Within PBEsol, HfAgZn₂ [F4̄3m] is found to have a lowest zone-centre optic mode frequency (negative when imaginary) of 128.4 1/cm, an electron-phonon coupling constant λ of 0.466 and an electron mean free path at room temperature of 6.095 nm. Within HSE06, LiCaSb [F-43m] is found to have a calculated electronic band gap of 1.25 eV. InGe₂NbO₈ [I4̄m2] was studied in r2SCAN, where its electron Fröhlich coupling constant equals 3.04, its binding energy of the electron polaron equals 221 meV, its electron polaron effective mass equals 3.4 m_0 and its average LO phonon energy equals 70 meV. Within r²SCAN+rVV10, Ba₃MnUS₆ [R3̄c] is found to have a closest Mn–S contact distance of 2.59 Å, a closest U–S contact distance of 2.72 Å and a closest Ba–S contact distance of 3.14 Å. Within r2SCAN, Al₃GaBP₅ [Cm] (-2% strain applied along the [001] axis) is found to have a V/N of 18.4 Å³ per atom. Within r2SCAN, triiron nitride(110) surface [C222₁] (Fe-terminated, with FeN beneath) is found to have a direction-averaged surface stress (tensile positive) of -0.1 N/m. FrCuF₃ [P4/mbm] was studied in r2SCAN, where its average Fr Bader charge equals 0.94 e, its average Cu Bader charge equals 1.35 e and its average F Bader charge equals -0.76 e. Within r2SCAN, In₂Te [C2/m] ((001) biaxial strain, ε = -3%) is found to have a lowest zone-centre optic mode frequency (negative when imaginary) of 25.79 1/cm. Within r²SCAN+rVV10 shifted to the HSE06 gap, Ag₅GaCl₈ [I4̄] is found to have a direct-transition absorption onset at α = 1 × 10⁴ cm⁻¹ of 3.20 eV, a calculated E_onset − E_g of 0.17 eV, a direct-transition absorption onset at α = 10 × 10⁴ cm⁻¹ of 4.38 eV, an α_dir(589 nm) of 0.00 per μm and an ideal solar cell efficiency η (thickness L = 0.5 μm, direct absorption) of 2.8 %. Within r²SCAN+rVV10 with HSE06 band edges, substitutional yttrium on the thorium site in thorium nitride iodide [P4/nmm] (remark: further charges may be stable) is found to have an ε(+3/-1) − E_v of 0.73 eV and an E_c − ε(+3/-1) of 2.99 eV. FeTi2O5 [Cmcm] was studied in HSE06, where its max abs(m) in Fe atomic spheres equals 3.41 μ_B. VRu3 [Pm-3m] was studied in optB88-vdW, where its density of states N(E) averaged over approximately E_F ± 0.2 eV equals 1.224 states/eV per atom, its average Fermi velocity equals 4.315 10⁵ m/s, its shear modulus (VRH average) equals 132.9 GPa, its Young's modulus (Voigt–Reuss–Hill average) equals 343.9 GPa, its elastic stiffness c11 equals 393.2 GPa and its elastic stiffness c12 equals 220.9 GPa. Within r²SCAN with HSE06 band edges, substitutional nitrogen on the oxygen site in quartz-type gallium(III) phosphate (Wyckoff 6c, x = 0.13, y = 0.73, z = 0.8) is found to have an E_ZPL (electron capture, initial charge 0) of 3.37 eV, a relaxation energy for electron capture in charge state 0 of 1.42 eV, a ⟨ħω⟩ (e⁻ capture, initial q = 0) of 88 meV, a classical electron capture barrier ΔE_b (initial charge 0) of 0.67 eV, a photoluminescence peak energy for radiative recombination of a conduction-band electron with the defect in charge state 0 of 1.95 eV and an emission linewidth at room temperature for electron capture by the 0 charge state of 0.86 eV. (H₃S)(BF₄) [P1̄] was studied in r²SCAN+rVV10, where its V/N equals 10.7 Å³ per atom. Within r2SCAN, CaScSn [P4/nmm] is found to have a density of states at the Fermi energy of 0.16 per eV per atom. Within HSE06+SOC, an In₀.₅₆₂₅Ga₀.₄₃₇₅As₀.₈₁₂₅P₀.₁₈₇₅/GaAsP (P content 18.75%) heterostructure (substrate: GaAs(001)) is found to have a CBO (second layer relative to the first layer) of 0.403 eV, a VBO (first layer relative to the second layer) of 0.168 eV, a calculated E_g(first layer) of 0.889 eV and a calculated E_g(second layer) of 1.46 eV. Within HSE06, CsCeF₆ [P4₂/m] is found to have a calculated electronic band gap of 2.64 eV. Within r2SCAN, YCu₆Al₆ [Immm] is found to have a L* of 80, a CIELAB red-green coordinate a* of 0.00, a color parameter b* of 2 and a CIELAB chroma C* of 2. La6Co13Sb [I4/mcm] was studied in r2SCAN, where its number of electrons in occupied 5d states per La atom equals 2.4, its E_F-referenced center of mass of the occupied La 5d partial DOS equals -1.81 eV, its number of electrons in occupied 4f states per La atom equals 0.2, its E_F-referenced center of mass of the occupied La 4f partial DOS equals -1.40 eV, its number of electrons in occupied 3d states per Co atom equals 7.7 and its E_F-referenced center of mass of the occupied Co 3d partial DOS equals -2.63 eV. Mg₂TaWO₆ [R3] was studied in r²SCAN+U, where its number of electrons in occupied 5d states per Ta atom equals 2.4, its occupied Ta 5d band center relative to the valence band maximum equals -5.80 eV, its number of electrons in occupied 5d states per W atom equals 4.0, its occupied W 5d band center relative to the valence band maximum equals -2.66 eV, its number of electrons in occupied 2p states per O atom equals 5.1 and its occupied O 2p band center relative to the valence band maximum equals -4.36 eV. lithium tetrachlorogallate [P2₁/c] was studied in r2SCAN, where its shear modulus equals 7 GPa and its E-modulus equals 16 GPa. Within r²SCAN+SOC, p-type carriers in Cs₂RbYF₆ [Fm3̄m] is found to have a Seebeck coefficient S at T = 600 K and doping concentration 1e+18 cm⁻³ of 902 μV/K, a Seebeck coefficient S at T = 600 K and doping concentration 1e+19 cm⁻³ of 703 μV/K, a Seebeck coefficient S at T = 600 K and doping concentration 1e+20 cm⁻³ of 505 μV/K and a Seebeck coefficient S at T = 600 K and doping concentration 1e+21 cm⁻³ of 308 μV/K. YIn [Pnma] was studied in r2SCAN, where its V/N equals 27.0 Å³ per atom. When YIn (Pm-3m) is measured, the volume is 27.65 Å³/atom (diffraction). Within r2SCAN, Nb₃Mo₃AlSn [R3] is found to have a bulk elastic modulus of 199 GPa. TiFe₄P₂ [P4₂/mnm] was studied in r2SCAN, where its bulk resistivity times mean free path along the axis where the product is largest equals 16.5 ×10⁻¹⁶ Ω m² and its charge-current spin polarization P_j equals 32 %. Within r²SCAN shifted to the HSE06 gap, Zn2SeS [P3m1] is found to have a static index of refraction (electronic only) of 2.37, an electronic contribution to the dielectric constant of 5.60, a n(589 nm) of 2.49, a zero-frequency electronic birefringence Δn(0) of 0.020, an optical anisotropy Δn (589 nm) of 0.021 and a direct-transition absorption onset at α = 1 × 10⁴ cm⁻¹ of 2.74 eV. Li₂H₄O₂BrI [Pmm2] (+1% strain applied along the [001] axis) was studied in G0W0+BSE, where its index of refraction n at a wavelength of 589 nm accounting for electron-hole attraction equals 1.811. Bi2Mo2O9 [Pbcn] was studied in r²SCANh, where its ε_s equals 38.3. In experiments on Bi2Mo2O9 (P21/c), the static permittivity is 38 (ceramic, at microwave frequency). VO(H₂PO₂)₂·H₂O [C2/c] was studied in r²SCAN+U+rVV10 shifted to the HSE06 gap, where its direct-transition absorption onset at α = 1 × 10⁴ cm⁻¹ equals 4.48 eV, its calculated E_onset − E_g equals 0.19 eV, its direct-transition absorption onset at α = 10 × 10⁴ cm⁻¹ equals 6.61 eV, its α_dir(589 nm) equals 0.00 per μm and its ideal solar cell efficiency η (thickness L = 0.5 μm, direct absorption) equals 0.0 %. Within HSEsol, substitutional titanium on the tungsten site (next to 8 W) in TaW₃ [P4/mmm] (1 of 24 replaced) is found to have a density of states N(E) averaged over approximately E_F ± 0.4 eV of 0.376 states/eV per atom. CaIn₂SnO₆ [R3] was studied in PBEsol (remark: without LO-TO splitting), where its ω_max(Γ) equals 594 1/cm. Within r²SCAN+rVV10, BPH₄ [P3₁] is found to have a volumetric mass density of 1.11 g/cc, an energy relative to competing phases of 14 meV atom⁻¹ and a cohesion energy of 3.36 eV atom⁻¹.